Simulation summary

As measured, CrPt3 (Pm-3m) has an ordered moment of 2.88 μB (for Cr, polarized neutron diffraction) and an ordered moment of 0.27 μB (Cu3Au type, for Pt, ordered state). According to PBE0, L12 CrPt3 (#221) has a spin moment at the Cr site of 3.30 Bohr magnetons and a spin moment at the Pt site of 0.29 Bohr magnetons.